First-principles data

formula & symmetry & system & experiment & method & calculated bandgap energy [eV] \\
\hline
zinc-blende ZnO & - & under 12 GPa pressure & ZnO (zinc blende, F-43m) at ambient pressure: band gap = 3.27 eV & r2SCAN & 1.22 \\
Rb2CaSnPo4 & P2/m & - & - & HSE06 & 0.00 \\
RbSnF3 & R3c & - & - & HSE06 & 4.78 \\
RbNaLi2Se4 & P-3m1 & 2 + 2 superlattice & - & HSE06@PBE & 1.42 \\
NaCl-type calcium monotelluride & - & (111)-plane biaxial strain: -1% & unstrained CaTe (Fm-3m): optical gap = 4.1 eV & HSE06 & 2.15 \\
zinc-blende cadmium(II) selenide & - & - & band gap = 1.7 eV (zincblende, 300 K) & HSE06@PBE & 1.37 \\
TiAg & P4/nmm & constrained to the TiCd lattice & - & PBE & 0.00 \\
fluorite-type PtGa2 & Fm-3m & - & band gap = 0 eV (CaF2 type, a metal, no gap) & PBE & 0.00 \\